Q: What does r²SCAN+rVV10 and r²SCAN give for Sr2ZnAsP in Cmc21?
A: The wavenumber of the most intense Raman band is 105 cm^-1, the percentage contribution of the strongest mode to the total integrated Raman intensity is 21, the scattering efficiency per unit path length and solid angle of the strongest Raman peak is 860 ×10⁻⁹ per cm per sr, the total Raman scattering efficiency S is 4200 ×10⁻⁹ per cm per sr and the directionally averaged high-frequency permittivity is 8.70.

Q: What does DFT (r2SCAN) give for chalcopyrite MgSnP2?
A: The wavenumber of the most intense Raman band is 296 cm^-1, the percentage contribution of the strongest mode to the total integrated Raman intensity is 42, the scattering efficiency per unit path length and solid angle of the strongest Raman peak is 2200 ×10⁻⁹ per cm per sr, the total Raman scattering efficiency S is 5200 ×10⁻⁹ per cm per sr and the directionally averaged high-frequency permittivity is 8.13.

Measurements on AlPO4 (P3221) find an electronic permittivity of 2.35 (along c, optical value quoted from Weber's handbook).
Q: What does DFT (r2SCAN) give for aluminum phosphate in P21?
A: The wavenumber of the most intense Raman band is 261 cm^-1, the percentage contribution of the strongest mode to the total integrated Raman intensity is 29, the scattering efficiency per unit path length and solid angle of the strongest Raman peak is 17 ×10⁻⁹ per cm per sr, the total Raman scattering efficiency S is 57 ×10⁻⁹ per cm per sr and the directionally averaged high-frequency permittivity is 2.09.

Q: What does DFT (r2SCAN) give for AgGeF5 in C2/c?
A: The wavenumber of the most intense Raman band is 625 cm^-1, the percentage contribution of the strongest mode to the total integrated Raman intensity is 61, the scattering efficiency per unit path length and solid angle of the strongest Raman peak is 99 ×10⁻⁹ per cm per sr, the total Raman scattering efficiency S is 160 ×10⁻⁹ per cm per sr and the directionally averaged high-frequency permittivity is 2.19.

Q: What does DFT (r2SCAN) give for BaAl4O7 in Pnma?
A: The wavenumber of the most intense Raman band is 54 cm^-1, the percentage contribution of the strongest mode to the total integrated Raman intensity is 17, the scattering efficiency per unit path length and solid angle of the strongest Raman peak is 19 ×10⁻⁹ per cm per sr, the total Raman scattering efficiency S is 110 ×10⁻⁹ per cm per sr and the directionally averaged high-frequency permittivity is 2.79.

Q: What does DFT (r2SCAN) give for Hf2N2S in Immm?
A: The wavenumber of the most intense Raman band is 466 cm^-1, the percentage contribution of the strongest mode to the total integrated Raman intensity is 54, the scattering efficiency per unit path length and solid angle of the strongest Raman peak is 1000 ×10⁻⁹ per cm per sr, the total Raman scattering efficiency S is 1900 ×10⁻⁹ per cm per sr and the directionally averaged high-frequency permittivity is 7.09.

Task: estimate the r²SCAN+rVV10 and r²SCAN result for Cu(C4H4N2)(SCN) in P21.
Answer: wavenumber of the most intense Raman band 2133 cm^-1, percentage contribution of the strongest mode to the total integrated Raman intensity 30, scattering efficiency per unit path length and solid angle of the strongest Raman peak 1600 ×10⁻⁹ per cm per sr, total Raman scattering efficiency S 5300 ×10⁻⁹ per cm per sr and directionally averaged high-frequency permittivity 3.80

Task: estimate the DFT (r2SCAN) result for GaAlO3 in Pna21.
Answer: wavenumber of the most intense Raman band 433 cm^-1, percentage contribution of the strongest mode to the total integrated Raman intensity 9, scattering efficiency per unit path length and solid angle of the strongest Raman peak 4.7 ×10⁻⁹ per cm per sr, total Raman scattering efficiency S 53 ×10⁻⁹ per cm per sr and directionally averaged high-frequency permittivity 3.43